Q: What does PBEsol+DMFT give for TiPtCoCu (Pmmm, #47)?
A: The electronic heat capacity coefficient γ is 2.404 mJ/(mol K²).

Task: estimate the PBEsol+DMFT result for HfTi2Te6 (P-31m, #162) (-3% equibiaxial strain in (0001)).
Answer: electronic heat capacity coefficient γ 11.133 mJ/(mol K²)

Q: What does PBEsol+DMFT give for Zr3PtRh2Zn3 (P-62m)?
A: The electronic heat capacity coefficient γ is 16.047 mJ/(mol K²).

Q: What does PBEsol+DMFT give for WMoO5 (Pmma)?
A: The electronic heat capacity coefficient γ is 11.214 mJ/(mol K²).

Task: estimate the PBEsol+DMFT result for ScFe (Pm-3m, #221).
Answer: electronic heat capacity coefficient γ 22.20 mJ/(mol K²)

Q: What does PBEsol+DMFT give for the β-cobalt (111) surface (Co) (d_slab = 10.0 Å)?
A: The electronic heat capacity coefficient γ is 14.42 mJ/(mol K²).

Task: estimate the PBEsol+DMFT result for V3Mo3Sb2 (R32, #155).
Answer: electronic heat capacity coefficient γ 15.928 mJ/(mol K²)

Task: estimate the PBEsol+DMFT result for Sc3RhCo2 (P4/mmm, #123).
Answer: electronic heat capacity coefficient γ 10.968 mJ/(mol K²)

Q: What does PBEsol+DMFT give for Zr2PdGa (P4/mmm, #123)?
A: The electronic heat capacity coefficient γ is 6.384 mJ/(mol K²).

Q: What does PBEsol+DMFT give for MgMo2O4 (Fd-3m, #227) (6 GPa)?
A: The electronic heat capacity coefficient γ is 4.116 mJ/(mol K²).

Task: estimate the PBEsol+DMFT result for Y3Fe2Mg (P4/mmm, #123).
Answer: electronic heat capacity coefficient γ 43.482 mJ/(mol K²)

Q: What does PBEsol+DMFT give for TiWO3 (C2/m, #12)?
A: The electronic heat capacity coefficient γ is 11.855 mJ/(mol K²).

Q: What does PBEsol+DMFT give for AgCu4CoSn2 (Pmm2) (-2% biaxial strain in the (010) plane)?
A: The electronic heat capacity coefficient γ is 24.120 mJ/(mol K²).

Task: estimate the PBEsol+DMFT result for Cr3Al (Fm-3m, #225).
Answer: electronic heat capacity coefficient γ 30.836 mJ/(mol K²)

Task: estimate the PBEsol+DMFT result for Ni3Pd3InSn (Pm, #6) (+2% equibiaxial strain in (010)).
Answer: electronic heat capacity coefficient γ 12.864 mJ/(mol K²)

Task: estimate the PBEsol+DMFT result for NiPt2Cu2Ga (P2/m, #10).
Answer: electronic heat capacity coefficient γ 7.302 mJ/(mol K²)

Q: What does PBEsol+DMFT give for ThCr2Si2-type BaPd2As2 (I4/mmm) (at 3 GPa)?
A: The electronic heat capacity coefficient γ is 4.785 mJ/(mol K²).
In the lab, BaPd2As2 (I4/mmm) shows a Sommerfeld coefficient of 6.1 mJ/(mol K²) (by heat capacity, on single crystals).

Q: What does PBEsol+DMFT give for HfRu2Cu (P4/mmm, #123) (8 GPa)?
A: The electronic heat capacity coefficient γ is 13.628 mJ/(mol K²).

Q: What does PBEsol+DMFT give for Co2Pd3Pt4 (C2/m, #12) (constrained to the Co2Pd3Ni4 lattice)?
A: The electronic heat capacity coefficient γ is 80.109 mJ/(mol K²).

Q: What does PBEsol+DMFT give for ScPtNiIn (I-4m2, #119)?
A: The electronic heat capacity coefficient γ is 6.348 mJ/(mol K²).

Q: What does PBEsol+DMFT give for Mn2FeCoAs8 (C2/m, #12)?
A: The electronic heat capacity coefficient γ is 62.99 mJ/(mol K²).

Task: estimate the PBEsol+DMFT result for Co3Si (Pm-3m) (+0.75% biaxial strain in the (111) plane).
Answer: electronic heat capacity coefficient γ 33.440 mJ/(mol K²)

Q: What does PBEsol+DMFT give for VFe2ScN (P4/mmm)?
A: The electronic heat capacity coefficient γ is 47.995 mJ/(mol K²).

Q: What does PBEsol+DMFT give for TiAlCo2 (P4/mmm, #123)?
A: The electronic heat capacity coefficient γ is 15.100 mJ/(mol K²).